First-principles data

Compound  Space group  Case  Functional  Result  measured
TiWAl6  P4/mmm  -  r²SCAN  elastic stiffness constant C33 288.2 GPa; elastic stiffness constant C44 113.5 GPa; polycrystalline Poisson's ratio ν (Hill average) 0.191; speed of sound (longitudinal, polycrystalline) 7.177 km s⁻¹; aggregate shear-wave velocity VS 4.434 km s⁻¹; elastic Debye temperature θD 588.4 K  -
ZnMgSSe  P3m1, no. 156  ε_biax = -1% in the (0001) plane  PBEsol  elastic stiffness constant C33 117.0 GPa; elastic stiffness constant C44 16.01 GPa; strain energy Es 1.818 meV/atom; average in-plane normal stress (+ tensile, − compressive) -1.104 GPa; polycrystalline Poisson's ratio ν (Hill average) 0.349; speed of sound (longitudinal, polycrystalline) 4.921 km s⁻¹  -
ordered Hf0.25Zr0.75N  P-6m2, no. 187  -  r²SCAN  elastic stiffness constant C33 555.9 GPa; elastic stiffness constant C44 122.0 GPa; polycrystalline Poisson's ratio ν (Hill average) 0.245; speed of sound (longitudinal, polycrystalline) 7.362 km s⁻¹; aggregate shear-wave velocity VS 4.276 km s⁻¹; elastic Debye temperature θD 618.0 K  -
α-quartz SiO2  -  -  PBEsol  elastic stiffness constant C33 88.57 GPa; elastic stiffness constant C44 52.48 GPa; polycrystalline Poisson's ratio ν (Hill average) 0.037; speed of sound (longitudinal, polycrystalline) 5.661 km s⁻¹; aggregate shear-wave velocity VS 3.925 km s⁻¹; elastic Debye temperature θD 541.8 K  C33 107.2 GPa (alpha quartz, single crystal), C44 58.2 GPa (α quartz, single crystal), Poisson's ratio 0.08 (quartz, isotropic mean value for mineral), longitudinal speed of sound 6.06 km/s (quartz), transverse speed of sound 4.09 km/s (295 K, Voigt-Reuss-Hill average of measured elastic constants), Debye temperature 570 K (quartz, 298 K, from elastic constants, from room-temperature elastic constants)
ScTi2N  P63/mmc, no. 194  -  PBEsol  elastic stiffness constant C33 229.0 GPa; elastic stiffness constant C44 47.06 GPa; polycrystalline Poisson's ratio ν (Hill average) 0.262; speed of sound (longitudinal, polycrystalline) 6.977 km s⁻¹; aggregate shear-wave velocity VS 3.962 km s⁻¹; elastic Debye temperature θD 536.3 K  -
ordered Sc0.5Al0.5N  P4/mmm, no. 123  -  PBEsol  elastic stiffness constant C33 404.7 GPa; elastic stiffness constant C44 201.4 GPa; polycrystalline Poisson's ratio ν (Hill average) 0.190; speed of sound (longitudinal, polycrystalline) 10.54 km s⁻¹; aggregate shear-wave velocity VS 6.527 km s⁻¹; elastic Debye temperature θD 996.3 K  -
AlGa2N3  I-4m2, no. 119  -  PBEsol  elastic stiffness constant C33 273.0 GPa; elastic stiffness constant C44 158.6 GPa; polycrystalline Poisson's ratio ν (Hill average) 0.263; empirically predicted hardness HV 16.50 GPa; speed of sound (longitudinal, polycrystalline) 8.076 km s⁻¹; aggregate shear-wave velocity VS 4.580 km s⁻¹  -
stannite Cu2CdSiTe4  I-42m  -  PBEsol  elastic stiffness constant C33 72.62 GPa; elastic stiffness constant C44 31.12 GPa; polycrystalline Poisson's ratio ν (Hill average) 0.320; speed of sound (longitudinal, polycrystalline) 3.825 km s⁻¹; aggregate shear-wave velocity VS 1.966 km s⁻¹; elastic Debye temperature θD 217.6 K  -
w-AlN  -  external pressure of 20 GPa  PBEsol  elastic stiffness constant C33 398.4 GPa; elastic stiffness constant C44 116.0 GPa; polycrystalline Poisson's ratio ν (Hill average) 0.313; speed of sound (longitudinal, polycrystalline) 11.06 km s⁻¹; aggregate shear-wave velocity VS 5.769 km s⁻¹; elastic Debye temperature θD 903.8 K  AlN (P63mc) at ambient pressure: Poisson's ratio 0.234 (polycrystal, ultrasonic), transverse speed of sound 6280 m/s (ceramic); AlN (hexagonal, P63mc) at ambient pressure: C44 118 GPa (single crystal, 298 K), Debye temperature 950 K (from elastic constants, from polycrystalline elastic constants); AlN (wurtzite, P63mc) at ambient pressure: C33 395 GPa, longitudinal speed of sound 11354 m/s
SrGaSiH  P3m1  -  PBEsol  elastic stiffness constant C33 65.83 GPa; elastic stiffness constant C44 44.40 GPa; polycrystalline Poisson's ratio ν (Hill average) 0.179; speed of sound (longitudinal, polycrystalline) 5.199 km s⁻¹; aggregate shear-wave velocity VS 3.250 km s⁻¹; elastic Debye temperature θD 406.4 K  -
Nb2SiAs  P63/mmc, no. 194  -  PBEsol  elastic stiffness constant C33 255.9 GPa; elastic stiffness constant C44 152.7 GPa; polycrystalline Poisson's ratio ν (Hill average) 0.280; speed of sound (longitudinal, polycrystalline) 6.292 km s⁻¹; aggregate shear-wave velocity VS 3.478 km s⁻¹; elastic Debye temperature θD 447.6 K  -
AlBN2  P-4m2, no. 115  -  PBEsol  elastic stiffness constant C33 514.0 GPa; elastic stiffness constant C44 215.5 GPa; polycrystalline Poisson's ratio ν (Hill average) 0.225; empirically predicted hardness HV 27.15 GPa; speed of sound (longitudinal, polycrystalline) 12.23 km s⁻¹; aggregate shear-wave velocity VS 7.282 km s⁻¹  -
NbSiC2  P3m1, no. 156  -  r²SCAN  elastic stiffness constant C33 376.5 GPa; elastic stiffness constant C44 66.26 GPa; Drude plasma energy ħω_p averaged over directions 3.922 eV; ab-plane unscreened plasma frequency 3.775 eV; ωp ∥ c 4.200 eV; (ρλ)_avg over directions 10.85 10⁻¹⁶ Ω m²  -
CuInS2  R-3m  -  PBEsol  elastic stiffness constant C33 222.5 GPa; elastic stiffness constant C44 3.12 GPa; polycrystalline Poisson's ratio ν (Hill average) 0.409  -
AlB2N2P  P3m1, no. 156  -  BLYP  elastic stiffness constant C33 486.1 GPa; elastic stiffness constant C44 102.1 GPa; polycrystalline Poisson's ratio ν (Hill average) 0.261; speed of sound (longitudinal, polycrystalline) 10.36 km s⁻¹; aggregate shear-wave velocity VS 5.894 km s⁻¹; elastic Debye temperature θD 901.9 K  -
Al3CuCo  P3m1, no. 156  -  PBEsol  elastic stiffness constant C33 294.2 GPa; elastic stiffness constant C44 86.80 GPa; polycrystalline Poisson's ratio ν (Hill average) 0.226; speed of sound (longitudinal, polycrystalline) 7.191 km s⁻¹; aggregate shear-wave velocity VS 4.277 km s⁻¹; elastic Debye temperature θD 587.3 K  -